DFT results

Calculations on electrons in NbFeSb [F-43m] with HSE06 with spin–orbit coupling yield a maximum power factor per unit relaxation time (PF/τ) at 300 K of 7.7 ×10¹⁰ W/(m K² s), a maximum power factor per unit relaxation time (PF/τ) at 600 K of 21 ×10¹⁰ W/(m K² s) and a maximum power factor per unit relaxation time (PF/τ) at 900 K of 42 ×10¹⁰ W/(m K² s). With rev-vdW-DF2, we obtain for monoclinic SrV₂O₆ [C2/m] (P = 2 GPa) a volume of 12.8 Å³/atom. Measurements on SrV2O6 (Pnma) at ambient pressure find a volume of 12.49 Å³/atom (diffraction). Calculations on monoclinic CsOH·3H₂O [P2₁/c] with r2SCAN+rVV10 yield a K/μ of 4.12, a longitudinal speed of sound of 3.16 km s⁻¹, a shear-wave speed cs of 1.35 km s⁻¹, an average sound speed v_avg of 1.53 km s⁻¹, a Debye characteristic temperature of 210 K and an amorphous limit of the lattice thermal conductivity of 0.70 W/(m K). With r2SCAN+rVV10, we obtain for a chalcopyrite AgAlTe₂(101)/cubic CdTe(110) junction a work of separation W_sep of 0.247 J m⁻², a shortest nearest-neighbor distance across the interface of 2.72 Å and a potential step due to the interface dipole of 0.0298 eV.